When SbSeI (Pnma) (+2.25% biaxial strain in the (001) plane) is calculated with r²SCAN+D3(BJ), the average volume per atom is 32.9 Å3/atom. Measurements on unstrained SbSeI (Pnma) find a volume of 31.15 Å³/atom (diffraction).

We ran r²SCAN on Mn5Rh (Amm2) and found that its average volume per atom is 14.3 Å3/atom.